DFT results

We ran DFT-r2SCAN on ZnO in Cmmm and found that its ΔE_f is -1.55 eV per atom. Measurements on ZnO (wurtzite, P63mc) find a formation enthalpy of -350.2 kJ/mol.
We ran DFT-r2SCAN on Rb3As in Fm-3m, no. 225 and found that its ΔE_f is -0.38 eV per atom.
We ran r²SCAN+rVV10 on AuY8Te4Se3 in R-3m, no. 166 and found that its ΔE_f is -1.69 eV per atom.
When RaSnB2O6 in R-3, no. 148 is calculated with DFT-r2SCAN, the ΔE_f is -2.58 eV per atom.